## Tl3AsS4 (Pnma)
LDA results
lattice parameter a: 8.629 Å
cell length b: 10.440 Å
c-axis length: 8.872 Å
experimental value: a = 8.894, b = 10.855, c = 9.079 Å (diffraction, on the paper's own axes)

## ZrPbTe (P4/nmm)
PBEsol results
mean atomic volume: 25 Å^3/atom

## Sc2RhPt (Fm-3m)
r²SCAN results
scandium 3d occupation number per atom: 1.8
Sc 3d-band center vs. EF (occupied states): -2.96 eV
rhodium 4d occupation number per atom: 8.5
Rh 4d-band center vs. EF (occupied states): -2.73 eV
platinum 5d occupation number per atom: 9.0
Pt 5d-band center vs. EF (occupied states): -4.13 eV

## MgBeS2 (P-4m2)
r²SCAN results
electron band mass: 0.47 m_0

## TaMn2Pd9 (P4/mmm)
r²SCAN results
Ta 5d projected DOS at the Fermi level (states/eV per Ta atom): 0.46
Mn 3d projected DOS at the Fermi level (states/eV per Mn atom): 0.18
Pd 4d projected DOS at the Fermi level (states/eV per Pd atom): 0.45

## amorphous CaZrO3 on GaN
r2SCAN with hybrid band edges results
remark: a learned potential made the glass; this method failed a lab check: barrier for electrons
ΔEc (barrier for electrons): 1.665 eV

## ScAlCO (P6_3mc)
r²SCAN results
dimensionless Fröhlich coupling strength for electrons: 1.07
binding energy of the electron polaron: 90 meV
polaron effective mass m*p (electron): 0.82 m_0
hole Fröhlich parameter αh: 1.14
binding energy of the hole polaron: 96 meV
m_pol (holes): 1.2 m_0

## C14H18O12S2Zn (P-1), (010) surface, terminated by H (out of H3O), with O, H, H2O (out of H3O) and H beneath, from the bulk band edges
HSE06 results
surface electron affinity χ: 2.1 eV

## MnFe3Nb8O24 (P1)
HSE06 results
calculated smallest valence-to-conduction band separation at the same k-point: 2.40 eV

## TiSnSe2 (P6_3/mmc)
r²SCAN results
mean atomic volume: 24 Å^3/atom

## CaGaAlTe4 (P4/nbm)
r²SCAN results
remark: doubtful
mean electronic dielectric constant ε∞: 7.677
zero-frequency electronic refractive index (directional average): 2.771

## GaAlBi2 (R3m)
r2SCAN+rVV10 results
bulk modulus: 46 GPa